Al4Sr (space group I4/mmm, #139) | PBEsol | intrinsic resistivity at 300 K 21.1 μΩ cm
tetragonal zirconium(II) hydride | phonons alone in r2SCAN, at 300 K | r2SCAN electron mean free path at 300 K 13.8 nm
ordered SnS0.75Se1.25 (space group Pm, #6), sheet, 2L | PBE+D3(BJ) | cleavage energy 0.36 J/m²
cobaltous chloride (space group Pnnm, #58) | r2SCAN+rVV10 | highest magnetic moment on any atom 2.56 μ_B | μ_0M_s 0.00 T | E(lowest non-FM order) − E(FM) -43 meV per magnetic atom; vs experiment: CoCl2 (R-3m): ordered moment 3 μB (for Co, by neutron diffraction)